First-principles data

Bi2B8O15 [P21] / r2SCAN (remark: without LO-TO splitting) / ω_max(Γ) 1555 cm^-1
RuPtAl2 [P4/mmm] / PBEsol (remark: without LO-TO splitting) / ω_max(Γ) 337 cm^-1
Al₂HfO₅ [Cmcm] / r2SCAN (remark: without LO-TO splitting) / ω_max(Γ) 865 cm^-1
ZnIn₆SiN₈ [P4̄2m] / GFN1-xTB (tight binding) (remark: without LO-TO splitting) / ω_max(Γ) 636 cm^-1
BiOF [R3̄m] / MACE-MPA-0+D3(BJ) (machine-learned potential) (remark: without LO-TO splitting) / ω_max(Γ) 399 cm^-1
Na₃AuO [Pm3̄m] / WC (remark: without LO-TO splitting) / ω_max(Γ) 381 cm^-1
Sc₃RhNi₂ [P4/mmm] / vdW-DF2 (remark: without LO-TO splitting) / ω_max(Γ) 253 cm^-1
TaIrAuNi [I4̄m2] / MACE-MPA-0 (machine-learned potential) (remark: without LO-TO splitting) / ω_max(Γ) 181 cm^-1
rock-salt PbSe [Fm-3m], -0.5% biaxial strain in the (110) plane / r2SCAN+rVV10 (remark: without LO-TO splitting) / ω_max(Γ) 52 cm^-1 [measured: unstrained PbSe (Fm-3m): zone-centre TO phonon 44 cm⁻¹ (300 K)]
Bi₄Ti₃O₁₂ [Cc] / r2SCAN (remark: without LO-TO splitting) / ω_max(Γ) 860 cm^-1
Ni₂CuAl [P4/mmm] / HSE06 (remark: without LO-TO splitting) / ω_max(Γ) 311 cm^-1
rock-salt CaO [Fm-3m] / PBEsol (remark: without LO-TO splitting) / ω_max(Γ) 276 cm^-1 [measured: highest zone-centre phonon 295 cm⁻¹ (infrared dielectric response)]
Rb₂TiClBr₅ [I4mm] / PBEsol (remark: without LO-TO splitting) / ω_max(Γ) 320 cm^-1
Hf₂V₃Rh [R3̄m] / PET-OMAD-S (machine-learned potential) (remark: without LO-TO splitting) / ω_max(Γ) 331 cm^-1
In₂AsPSe₈ [P1] / rVV10 (remark: without LO-TO splitting) / ω_max(Γ) 386 cm^-1
NbPd₄ [I4/m] / vdW-DF2 (remark: without LO-TO splitting) / ω_max(Γ) 173 cm^-1
AgIn₅S₄Se₄ [P4̄2m] / r2SCAN (remark: without LO-TO splitting) / ω_max(Γ) 321 cm^-1
Cs₆AlSb₃ [P2₁/m] / r2SCAN+rVV10 (remark: without LO-TO splitting) / ω_max(Γ) 319 cm^-1
Rh₃Zn₂Sb [P3̄m1] / HSE06 (remark: without LO-TO splitting) / ω_max(Γ) 206 cm^-1
CsPbPO₄ [Pnma] / r2SCAN (remark: without LO-TO splitting) / ω_max(Γ) 1060 cm^-1
LuB3O6 [Ibam] / r2SCAN (remark: without LO-TO splitting) / ω_max(Γ) 1429 cm^-1
La₂CoTi₃O₁₀ [I4̄m2] / r2SCAN+U (remark: without LO-TO splitting) / ω_max(Γ) 824 cm^-1
cubic Hf₃N₄ / HSE06 (remark: without LO-TO splitting) / ω_max(Γ) 708 cm^-1
CaZnSi [P4/nmm] / PBEsol (remark: without LO-TO splitting) / ω_max(Γ) 267 cm^-1